Computed values

With PBEsol, we obtain for trigonal ScInAlN₃ (space group P3m1, #156) a min. optical phonon freq. at Γ (imag. as negative) of 131.4 cm-1, a direction-averaged optical dielectric constant of 8.195, an isotropically averaged refractive index n(λ → ∞) of 2.863 and a ne − no of 0.000.
Calculations on orthorhombic CrNi₃Se₂S₂ (space group Cmm2, #35) with PBEsol yield a min. optical phonon freq. at Γ (imag. as negative) of 82.13 cm-1.
With HSE06, we obtain for tetragonal Ag₈Al (space group I4/mmm, #139) a min. optical phonon freq. at Γ (imag. as negative) of 77.32 cm-1.
Calculations on PbSiGe2 (space group C2/m) with r2SCAN yield a min. optical phonon freq. at Γ (imag. as negative) of 33.91 cm-1.
Calculations on monoclinic Sr₂MnPbTe₄ (space group P2/m, #10) with PET-OMat-S (machine-learned potential) yield a min. optical phonon freq. at Γ (imag. as negative) of 33.26 cm-1.
Calculations on monoclinic AlBr₂ (space group C2/m, #12) (at the lattice parameters of GaBr₂) with PBEsol+D4 (remark: doubtful: it relaxed to a cell whose proportions differ from the given one's by over 8%) yield a min. optical phonon freq. at Γ (imag. as negative) of 26.07 cm-1.
Calculations on monoclinic AsPTe₃ (space group Cm, #8) with LDA yield a min. optical phonon freq. at Γ (imag. as negative) of 45.54 cm-1.
With r2SCAN, we obtain for rhombohedral SrB₂PtO₆ (space group R-3, #148) (P = 8 GPa) a min. optical phonon freq. at Γ (imag. as negative) of 129.2 cm-1, a direction-averaged optical dielectric constant of 4.095, an isotropically averaged refractive index n(λ → ∞) of 2.023 and a ne − no of -0.339.
Calculations on tetragonal ordered Hf₀.₅Ti₀.₅Au (space group P4mm, #99) (P = 10 GPa) with PBEsol yield a min. optical phonon freq. at Γ (imag. as negative) of 113.2 cm-1.
Calculations on orthorhombic Ba₂Y₂AsP (space group Imma, #74) (at the lattice parameters of Ba₂Sc₂AsP) with PET-OMAD-S (machine-learned potential) yield a min. optical phonon freq. at Γ (imag. as negative) of 49.55 cm-1.
Calculations on LaAuGa6 (space group P4/mmm) (at 20 GPa) with r2SCAN yield a min. optical phonon freq. at Γ (imag. as negative) of 49.97 cm-1.
With PET-MAD-S 1.6 (machine-learned potential), we obtain for orthorhombic Na₂PtSe₂ (space group Cmc2₁, #36) a min. optical phonon freq. at Γ (imag. as negative) of 20.66 cm-1.
Calculations on monoclinic Mg₃ZnSi₂O₈ (space group Cm, #8) (ε = +3% along [001], all other strain components zero) with r2SCAN yield a min. optical phonon freq. at Γ (imag. as negative) of 81.02 cm-1.
With r2SCAN, we obtain for tetragonal Be₂Hg₂ZnS₅ (space group I-4m2, #119) a min. optical phonon freq. at Γ (imag. as negative) of 20.14 cm-1, a direction-averaged optical dielectric constant of 6.503 and an isotropically averaged refractive index n(λ → ∞) of 2.550.
Calculations on rhombohedral Zr₂Co₃Al (space group R-3m, #166) with PET-OMat-S (machine-learned potential) yield a min. optical phonon freq. at Γ (imag. as negative) of 94.08 cm-1.
Calculations on LuTaO4 (space group Cmcm) with r²SCAN+D3(BJ)-ATM yield a min. optical phonon freq. at Γ (imag. as negative) of 88.47 cm-1, a direction-averaged optical dielectric constant of 3.436 and an isotropically averaged refractive index n(λ → ∞) of 1.854. As measured, LuTaO4 (M'-type fergusonite, P2/a, P2/c) has an electronic permittivity of 4.18 (ceramic, 300 K, infrared reflectivity fit).
With MACE-MPA-0 (machine-learned potential), we obtain for tetragonal Mg₂NbPd₃ (space group P4/mmm, #123) ((100) biaxial strain, ε = +2%) a min. optical phonon freq. at Γ (imag. as negative) of 68.03 cm-1.
With vdW-DF-cx, we obtain for monoclinic PtNbSe₄ (space group P2/m, #10) a min. optical phonon freq. at Γ (imag. as negative) of -128.0 cm-1.
Calculations on rhombohedral SnBi₂Se₂Te₂ (space group R3m, #160) ((0001) biaxial strain, ε = +1.6%) with GFN1-xTB (tight binding) yield a min. optical phonon freq. at Γ (imag. as negative) of 27.23 cm-1.
With optB88-vdW, we obtain for L10 CoPd a min. optical phonon freq. at Γ (imag. as negative) of 156.9 cm-1.
Calculations on Co2Zn2Ge (space group P-3m1) (-2.4% uniaxial strain along [11-20]) with MACE-MPA-0 (machine-learned potential) yield a min. optical phonon freq. at Γ (imag. as negative) of 115.8 cm-1.
Calculations on ZrSn5N8 (space group R-3m) with PET-MAD-S 1.6+D3(BJ) (machine-learned potential) yield a min. optical phonon freq. at Γ (imag. as negative) of 100.9 cm-1, a κl,avg (300 K) of 32.43 W m-1 K-1, a κ_lat ⊥ c at 300 K of 31.02 W m-1 K-1, a phonon thermal conductivity along the c-axis at 300 K of 35.26 W m-1 K-1 and a mean κ_lat of the monoisotopic crystal at T = 300 K of 34.32 W m-1 K-1.
With HSE06, we obtain for AlW3 (space group P4/mmm) a min. optical phonon freq. at Γ (imag. as negative) of 86.28 cm-1.
With r²SCAN+D3(BJ), we obtain for Bi3InS6 (space group R3m) (+3% biaxial strain in the (0001) plane) a min. optical phonon freq. at Γ (imag. as negative) of 17.76 cm-1.
Calculations on tetragonal LiCu₂BiS₄ (space group I-42m, #121) with HSE06 yield a min. optical phonon freq. at Γ (imag. as negative) of 69.06 cm-1.
Calculations on trigonal CaSnF₆ (space group P312, #149) with PBEsol yield a min. optical phonon freq. at Γ (imag. as negative) of 78.18 cm-1, a direction-averaged optical dielectric constant of 2.124, an isotropically averaged refractive index n(λ → ∞) of 1.457 and a ne − no of 0.022.
Calculations on hexagonal NbV₂B₆ (space group P6/mmm, #191) with PET-OMAD-S (machine-learned potential) yield a min. optical phonon freq. at Γ (imag. as negative) of 224.3 cm-1.
Calculations on monoclinic BiInS₃ (space group P2₁/m, #11) ((010) biaxial strain, ε = +0.8%) with PBEsol yield a min. optical phonon freq. at Γ (imag. as negative) of 40.71 cm-1, a direction-averaged optical dielectric constant of 10.10 and an isotropically averaged refractive index n(λ → ∞) of 3.178.
Calculations on orthorhombic Y₆Zn₃AlGa₂ (space group Immm, #71) (ε = +3.6% along [001], all other strain components zero) with PBEsol yield a min. optical phonon freq. at Γ (imag. as negative) of 58.66 cm-1.
With PET-OMAD-S (machine-learned potential), we obtain for rhombohedral In₄NAs₂Bi (space group R3m, #160) a min. optical phonon freq. at Γ (imag. as negative) of 18.81 cm-1.
With HSE06, we obtain for BeNbOsGa (space group F-43m) a min. optical phonon freq. at Γ (imag. as negative) of 171.9 cm-1.
With MACE-MPA-0 (machine-learned potential), we obtain for tetragonal AuInSb₂ (space group P4mm, #99) (remark: doubtful: it relaxed to a cell whose proportions differ from the given one's by over 8%) a min. optical phonon freq. at Γ (imag. as negative) of -45.20 cm-1.